Computed values

With r²SCAN+rVV10 with HSE06 band edges, we obtain for the monoclinic ZnSiO₃ (110)/monoclinic V₂O₅ (001) interface a band offset VBM(ZnSiO₃) − VBM(V₂O₅) of 0.87 eV and a band offset CBM(ZnSiO₃) − CBM(V₂O₅) of 3.59 eV.
In the lab, Nb3Au2 (I4/mmm) shows a volume of 17.34 Å³/atom (diffraction). With PET-MAD-S 1.6 (machine-learned potential), we obtain for Nb3Au2 (space group I4/mmm) an average volume per atom of 17.8 A^3/atom.
Calculations on WLuO₄Cl (space group #2) (at 600 K) with r2SCAN meta-GGA yield a phonon thermal conductivity of 1.5 W m⁻¹ K⁻¹, a lattice thermal conductivity κ_pure of isotopically pure material of 1.5 W m⁻¹ K⁻¹, a lattice thermal conductivity κL for 100 nm grains of 1.3 W m⁻¹ K⁻¹, a lattice thermal diffusivity αL of 0.65 mm²/s, a CV of 2.27 MJ/(m³ K) and a heat-capacity-weighted anharmonic linewidth (% of frequency) of 5.9.
Calculations on lanthanum gallium antimonide (La₂GaSb₄) (space group #115) with r²SCAN+rVV10 yield a plasma frequency of 4.12 eV, an rms Fermi velocity ⟨v_F²⟩^(1/2) of 8.03 ×10⁵ m/s, a ρ0 × λ of 26.7 ×10⁻¹⁶ Ω m², a minimum unscreened plasma frequency of 1.32 eV, a Drude plasma energy (maximum over directions) of 4.95 eV and a product of resistivity and electron mean free path along the most favourable axis of 18.8 ×10⁻¹⁶ Ω m².